{"formula": "rutile-type osmium dioxide (OsO2)", "observed": "linear thermal expansion coefficient 2.1 10⁻⁶/K (rutile, in the basal plane, 298 K), heat capacity 57.09 J/(mol K) (tetragonal, 298 K), standard entropy 49.8 J/(mol K) (298.15 K)", "xc": "GGA-PBEsol", "lowest zone-center optical phonon frequency (negative if imaginary) [cm⁻¹]": 153.5, "isotropically averaged linear thermal expansion coefficient (TEC) at 300 K [ppm/°C]": 2.388, "Grüneisen constant γ at 300 K": 0.770, "heat capacity Cp at 300 K [J/(mol K)]": 54.60, "S(298.15 K) [J/(mol K)]": 52.08}